Simulation summary

When chalcopyrite AgGaS2 (I-42d) is calculated with DFT-r2SCAN, the volume is 21.5 Å³/atom. In the lab, it shows a volume of 21.15 Å³/atom (diffraction). When La8IrAg2 (C2/m) is calculated with DFT-r2SCAN, the volume is 31.0 Å³/atom.